First-principles data

- hexagonal Nb-Ni-Al compound NbNi2Al in P63/mmc: PBEsol+DMFT electronic heat capacity coefficient 9.244 mJ/(mol K²); vs experiment: NbNi2Al (Fm-3m): Sommerfeld coefficient = 11.04 mJ/(mol K²)
- monoclinic cerium tantalum molybdenum nitride Ce2TaMoN6 in P21/c: DFT-r2SCAN distance to the convex hull 24 meV atom⁻¹, atomization energy per atom 6.33 eV per atom, density of states at the Fermi energy 0.40 per eV per atom, unrenormalised electronic heat capacity coefficient 9.4 mJ/(mol K²), crystal density 8.61 g/cm^3, SOC-corrected formation energy -1.307 eV per atom
- LaCoSi2 in Cmcm: PBEsol+DMFT electronic heat capacity coefficient 15.868 mJ/(mol K²)
- tetragonal La-Ni-Pt-Al compound La2NiPt3Al4 in P-4m2: DFT-r2SCAN distance to the convex hull 45 meV atom⁻¹, atomization energy per atom 5.44 eV per atom, density of states at the Fermi energy 0.74 per eV per atom, unrenormalised electronic heat capacity coefficient 17.4 mJ/(mol K²), crystal density 8.94 g/cm^3, SOC-corrected formation energy -1.041 eV per atom